1. beta-brass (CuZn) (Pm-3m): rev-vdW-DF2 longitudinal elastic wave velocity 4.41 km/s, transverse sound velocity 1.94 km/s, Debye characteristic temperature 244 K; vs expt.: Debye temperature = 291 K (calorimetric, specific heat below 4.2 K)
2. magnetite (ferroferric oxide) (Fd-3m): rVV10 longitudinal elastic wave velocity 6.83 km/s, transverse sound velocity 3.21 km/s, Debye characteristic temperature 489 K; vs expt.: longitudinal speed of sound = 7.38 km/s (magnetite), transverse speed of sound = 3407 m/s (magnetite, inverse spinel, single crystal, isotropic aggregate average from single-crystal constants, GHz ultrasonic interferometry), Debye temperature = 314 K (300 to 800 K, effective value for Fe on octahedral B site only, from recoil-free fraction, Mössbauer line areas)